Computed values

Within HSE06, monoclinic Sr₂CaMoO₆ (space group No. 14) is found to have a calculated bandgap energy of 3.8 eV. Measurements on Sr2CaMoO6 (P21/c) find a band gap of 2.7 eV (powder, diffuse reflectance).

Within HSE06, triclinic ZnTlAlSeTe₃ (space group No. 1) is found to have a calculated bandgap energy of 1.1 eV.

Within PET-OMAD-S (machine-learned potential), hexagonal YPd₂Al (space group No. 194) (+2.25% [112̄0]/[11̄00] shear strain) is found to have a minimum optical phonon frequency ω_min at the Γ point (imaginary modes negative) of 77.43 cm^-1.

orthorhombic KFeCl₃ (space group No. 62) was studied in r2SCAN+U, where its √⟨u_a²⟩ of K at 298 K equals 0.166 Å, its b-axis RMS displacement of K at 298 K equals 0.138 Å, its K c-axis RMS displacement at 298 K equals 0.151 Å, its √⟨u_a²⟩ of Fe at 298 K equals 0.126 Å, its b-axis RMS displacement of Fe at 298 K equals 0.113 Å and its Fe c-axis RMS displacement at 298 K equals 0.122 Å.